[r²SCAN] NiAs-type BaO in P63/mmc: lattice thermal conductivity perpendicular to the c axis at room temperature = 4.433 W/(m·K); vs experiment: BaO (Fm-3m): thermal conductivity = 3 W/(m K) (300 K, experimental value quoted from Landolt-Börnstein)